compound & symmetry & case & method & remark & result & experimental value \\
\hline
LiAsF$_{6}$ & R-3 & - & r2SCAN & - & volume per atom 12 Å³ per atom & - \\
BeBrF & P-62m & - & r²SCAN+rVV10 & - & density 3.15 g/cm^3; decomposition energy (negative if stable) 29 meV/atom; cohesive energy E$_{c}$ 4.39 eV/atom & - \\
V$_{2}$NaHTe$_{2}$ & P4/mmm & - & r²SCAN+rVV10 & - & density 5.05 g/cm^3; cohesive energy E$_{c}$ 3.69 eV/atom; density of states at the Fermi level 0.056 per eV per atom & - \\
C54 NbSi2 & Fddd & - & r²SCAN+rVV10 & - & integrated solar absorptance A$_{sol}$ of an optically flat surface 50 %; −ε′/ε″ (1550 nm) 0.00; reflectance (1550 nm) 50 %; variation of reflectance R with polarisation at 1550 nm 21 points & - \\
YbPt2 & Fd-3m & - & r²SCAN+D4 & - & density 17.08 g/cm^3; decomposition energy (negative if stable) -141 meV/atom; density of states at the Fermi level 1.16 per eV per atom & - \\
ScLaO$_{3}$ & P-3m1 & - & PBE & - & static ε$_{r}$ 35 & ScLaO3 (Pnma): static permittivity = 30 (298 K) \\
alpha-Ti & P63/mmc & -0.8% biaxial strain in the (0001) plane & MEAM (force field) & - & lowest zone-centre optic mode frequency (negative when imaginary) 168.1 cm⁻¹ & - \\
RhMg$_{2}$Sb & F-43m & - & r2SCAN & - & density 6.35 g/cm^3; cohesive energy E$_{c}$ 3.13 eV/atom; density of states at the Fermi level 0.199 per eV per atom & - \\
PaKF$_{6}$ & R-3 & - & r2SCAN & with a line 83% as strong at 179 cm⁻¹ & position of the strongest Raman peak between 120 and 400 cm⁻¹ 232 cm⁻¹ & - \\
VTiN & Pnma & - & r2SCAN & - & compression modulus 235 GPa & - \\
BAsO$_{4}$ & P-43n & - & r2SCAN & - & magnetic moment 0.0 μB per atom & - \\
L12 Cu$_{3}$Pd & - & +0.8% biaxial strain in the (001) plane & PBEsol & - & lowest zone-centre optic mode frequency (negative when imaginary) 148.7 cm⁻¹; phonon-limited basal-plane resistivity at 300 K 2.755 μΩ cm; ρ$_{ph}$(300 K) along c 2.666 μΩ cm; electron-phonon coupling strength λ 0.117; electron mean free path (EMFP) at 300 K 32.89 nm & - \\
Al$_{3}$ScN$_{4}$ & Pm-3m & - & PBEsol & - & volume per atom 9 Å³ per atom & - \\
face-centered cubic Pb & - & - & PET-OMat-S (machine-learned potential) & - & volume per atom 33 Å³ per atom & volume = 30.32 Å³/atom (diffraction) \\
Rh$_{2}$TiZr & Fm-3m & - & r2SCAN & - & density 8.79 g/cm^3; decomposition energy (negative if stable) 123 meV/atom; density of states at the Fermi level 1.09 per eV per atom & - \\
LaSI & P6$_{3}$mc & - & HSE06 & - & calculated lowest direct bandgap 3.91 eV & - \\
CdLiSb & F-43m & - & r2SCAN & - & compression modulus 40 GPa & - \\
SnHf$_{3}$Ge$_{2}$Si$_{2}$O$_{16}$ & P1 & - & PBE & doubtful & m$_{h}$* (harmonic average over directions) 2.886 m0 & - \\
BeZnS2 & P3m1 & +2% uniaxial strain along [0001] & PBEsol & - & lowest zone-centre optic mode frequency (negative when imaginary) 109.7 cm⁻¹; average κ$_{L}$ at 300 K 29.79 W/(m·K); lattice thermal conductivity perpendicular to the c axis at 300 K 31.94 W/(m·K); κ$_{L}$ along the c axis at 300 K 25.48 W/(m·K); average κ$_{L}$ at 300 K (isotopically pure) 32.02 W/(m·K) & - \\
Ca5Fe3O12 & P-1 & - & r²SCAN+U & - & E$_{f}$ -2.3 eV/atom & - \\
Ni$_{5}$Co$_{3}$B$_{4}$ & Amm2 & - & SCAN & - & magnetic moment 0.4 μB per atom & - \\
AgLi7O4 & R-3m & - & MACE-MPA-0 (machine-learned potential) & - & lowest zone-centre optic mode frequency (negative when imaginary) -89.31 cm⁻¹ & - \\
CdTiS3 & I-42d & - & r2SCAN & - & density 3.29 g/cm^3; decomposition energy (negative if stable) 152 meV/atom; cohesive energy E$_{c}$ 3.99 eV/atom & - \\
K6TcAs3O & P63mc & double counting: following, kelvin: 600 & PBEsol+DMFT at 600 K, paramagnetic & - & paramagnetic bandgap E$_{g}$ calculated with DMFT 0.0 eV; largest long-lived local moment of the paramagnet along a single axis from dynamical mean-field theory 1.2 μ_B; largest instantaneous local magnetic moment along one axis from DMFT 2.02 μ_B & - \\
ZnHgS$_{2}$ & P3m1 & - & GW (G0W0 from PBE) & - & calculated minimum direct band gap 1.088 eV & - \\
Be$_{3}$BN$_{3}$ & P6$_{3}$/mmc & - & PBE & - & calculated lowest direct bandgap 3.72 eV & - \\
δ-TiH2 & Fm-3m & at 1.5 GPa & PBE & - & volume per atom 7 Å³ per atom & TiH2 (Fm-3m) at ambient pressure: volume = 7.25 Å³/atom (diffraction) \\
CuNi$_{3}$Mn$_{4}$P$_{4}$ & P-43m & - & r2SCAN & - & density 5.83 g/cm^3; decomposition energy (negative if stable) 168 meV/atom; cohesive energy E$_{c}$ 4.10 eV/atom; density of states at the Fermi level 0.21 per eV per atom & - \\
CsRbSn2O3 & R-3m & temperature: 300, carriers: holes, doping: 19 & r2SCAN & - & second-best-axis μ$_{p}$ at 300 K computed with AMSET 54 cm2/V·s; Fröhlich scattering fraction for holes in the impurity-free crystal at 300 K 100 %; AMSET-calculated mobility at 300 K for a hole concentration of 10¹⁹ cm⁻³ 91 cm2/V·s; electrical conductivity σ computed with AMSET for 10¹⁹ cm⁻³ hole doping at 300 K 146 S/cm; maximum p-type thermoelectric figure of merit at 300 K (assumed κ$_{L}$) 0.09; DP constant for holes 1.0 eV & - \\
scheelite-type MoBaO$_{4}$ & - & - & PET-OMAD-S (machine-learned potential) & - & volume per atom 16 Å³ per atom & volume = 16.67 Å³/atom (298 K, diffraction) \\
tetragonal SrCaSnPbO6 & I-4 & - & HSE06@PBE & - & calculated VBM–CBM gap 2.1 eV & - \\
PtNiSc$_{2}$ & Fm-3m & - & r2SCAN & - & density 8.53 g/cm^3; decomposition energy (negative if stable) 0 meV/atom; cohesive energy E$_{c}$ 5.50 eV/atom; density of states at the Fermi level 0.61 per eV per atom & - \\